{"compound": "La5Ga5Al2", "space_group": "C2/m", "method": "r²SCAN", "mean Bader charge (La) [e]": 1.25, "mean Bader charge (Ga) [e]": -1.42, "mean Bader charge (Al) [e]": 0.42}
{"compound": "CsC4O3N2H4I", "space_group": "P-1, #2", "system": "holes", "method": "HSE06 + SOC", "Seebeck coefficient at 300 K (doping 1e+18 per cm³) [μV/K]": 690, "Seebeck coefficient at 300 K (doping 1e+19 per cm³) [μV/K]": 491, "Seebeck coefficient at 300 K (doping 1e+20 per cm³) [μV/K]": 291, "Seebeck coefficient at 300 K (doping 1e+21 per cm³) [μV/K]": 80}
{"compound": "amorphous Al0.57Bi0.43O1.5", "method": "r2SCAN+rVV10", "remark": "a learned potential made the glass; this method failed its lab check; its conductivities tend to be low", "Allen-Feldman thermal conductivity at 300 K [W/(m K)]": 0.676, "thermal diffusivity at 300 K [mm²/s]": 0.312}
{"compound": "Eu4OCl6", "space_group": "P63mc, #186", "method": "r2SCAN+rVV10", "mean electron mass [electron masses]": 0.46}
{"compound": "MnFeCo6", "space_group": "Cmmm", "method": "HSE", "calculated band gap [eV]": 0.00}
{"compound": "Mn2AlB2 MAB phase", "system": "under biaxial strain of +2% in the (001) plane", "experiment": "unstrained Mn2AlB2 (Cmmm): band gap = 0 eV (metallic, no gap)", "method": "BEEF-vdW", "calculated band gap [eV]": 0.00}
{"compound": "La2Co3Ru", "space_group": "C2/m, #12", "system": "double counting: fixed, bands: r2scan, kelvin: 600", "method": "r2SCAN+DMFT at 600 K with a fixed double counting, paramagnetic", "paramagnet's gap by DMFT [eV]": 0.0, "paramagnet's largest lasting local moment along one axis by DMFT [μB]": 0.60, "largest instantaneous local moment along one axis by DMFT [μB]": 1.53}
{"compound": "AgScGeS3", "space_group": "Cmcm", "method": "r2SCAN shifted to the HSE06 gap", "calculated onset above band gap [eV]": 0.35, "onset of direct absorption at 10 per μm [eV]": 2.29, "direct absorption at 589 nm [per μm]": 3.8, "efficiency of an ideal solar cell 0.5 μm thick by direct absorption [%]": 19.7}
{"compound": "Na3PaHf2Te6", "space_group": "P-1, #2", "method": "r2SCAN+rVV10", "electrons per atom (filled shells, Pa 6d)": 2.7, "electrons per atom (filled shells, Pa 5f)": 1.9, "band centre from the Fermi level (filled shells, Pa 5f) [eV]": -0.89, "electrons per atom (filled shells, Hf 5d)": 3.0, "band centre from the Fermi level (filled shells, Hf 5d) [eV]": -2.89, "electrons per atom (filled shells, Te 5s)": 1.7}
{"compound": "Cu2ZnSnS4", "space_group": "Pmn21, #31", "experiment": "Cu2ZnSnS4 (ordered kesterite, I-4): bulk modulus = 74 GPa (300 K, high-pressure powder XRD)", "method": "r²SCAN", "bulk modulus [GPa]": 76}
{"compound": "normal spinel MgAl2O4", "method": "r²SCAN", "electron density of states mass [m_e]": 0.40, "effective density of conduction states at 300 K [per cm³]": 6.2e+18, "distance to the next conduction band [eV]": 2.79, "hole mass [m_e]": 3.7, "hole density of states mass [m_e]": 16, "effective density of valence states at 300 K [per cm³]": 1.6e+21}
{"compound": "C8H14N4NiO8", "space_group": "C2/c", "method": "r2SCAN+rVV10", "electrons per atom (filled shells, Ni 3d)": 8.3, "band centre from the valence band top (filled shells, Ni 3d) [eV]": -1.15, "electrons per atom (filled shells, C 2p)": 2.3, "band centre from the valence band top (filled shells, C 2p) [eV]": -5.74, "electrons per atom (filled shells, O 2p)": 4.9, "band centre from the valence band top (filled shells, O 2p) [eV]": -4.18}
{"compound": "Fe2Mn3Pt2Ni", "space_group": "Pmm2, #25", "method": "GGA-PBEsol", "density of states within about 0.2 eV of the Fermi level [states/eV per atom]": 1.053, "spin polarisation near the Fermi level [%]": 19.82, "largest spin moment on one atom [μB]": 2.837}
{"compound": "Zn3GaRhO6", "space_group": "R3m, #160", "method": "r²SCAN", "strongest infrared line [cm-1]": 366, "strongest infrared line's intensity [km/mol]": 1063, "total infrared intensity [km/mol]": 5767, "highest polar longitudinal frequency [cm-1]": 673}
{"compound": "Ti2Pt9Sb", "space_group": "P4/mmm, #123", "method": "r²SCAN", "reflectance (450 nm) [%]": 63, "reflectance (550 nm) [%]": 61, "reflectance (633 nm) [%]": 57, "reflectance (650 nm) [%]": 57}
{"compound": "C10H9N3O2", "space_group": "P-1, #2", "method": "r2SCAN+rVV10", "nearest neighbours (C–H) [Å]": 1.08, "nearest neighbours (O–N) [Å]": 1.23, "nearest neighbours (C–C) [Å]": 1.33, "nearest neighbours (C–N) [Å]": 1.33, "nearest neighbours (N–N) [Å]": 1.35}
{"compound": "LaPrH2Cl4", "space_group": "P-6m2, #187", "method": "r2SCAN+rVV10", "mean electron mass [electron masses]": 4.80}
{"compound": "Bi3GaS6", "space_group": "Cmc21", "system": "Bi on Ga's site, in the growth that favours it most", "method": "r2SCAN+rVV10 with HSE06 band edges", "remark": "further charges may be stable", "formation energy with Fermi level in mid gap [eV]": 1.19}
{"compound": "Tl2TaCl4F2", "space_group": "C2/m, #12", "method": "r2SCAN+rVV10", "nearest neighbours (Ta–F) [Å]": 1.90, "nearest neighbours (Ta–Cl) [Å]": 2.45, "nearest neighbours (Tl–F) [Å]": 3.22}
{"compound": "C6H8ClN3O5", "space_group": "P-1", "method": "r2SCAN+rVV10", "energy above hull [meV/atom]": 575, "cohesive energy [eV/atom]": 4.31, "density [g/cm³]": 1.78}
{"compound": "La6As3TeS2", "space_group": "C2/m, #12", "method": "r2SCAN+rVV10", "interband ε2 (3 eV)": 5.1, "interband ε2 (5 eV)": 7.4}
{"compound": "AcMnGeO5", "space_group": "C2/c, #15", "method": "r2SCAN+U", "nearest neighbours (Ge–O) [Å]": 1.76, "nearest neighbours (Mn–O) [Å]": 1.85, "nearest neighbours (Ac–O) [Å]": 2.51}
{"compound": "CaBi2O6", "space_group": "P-31m, #162", "system": "under biaxial strain of +1% in the (10-10) plane", "method": "HSE06+BSE", "remark": "doubtful: the reference from which the result counts may be unsound", "binding energy of the lowest direct exciton [eV]": 0.549}
{"compound": "GaSnO2F", "space_group": "P4mm", "method": "r2SCAN shifted to the HSE06 gap", "refractive index at long wavelengths": 2.01, "electronic permittivity": 4.04, "refractive index at 589 nm": 2.07, "birefringence at long wavelengths": 0.080, "birefringence at 589 nm": 0.088, "Abbe number": 22}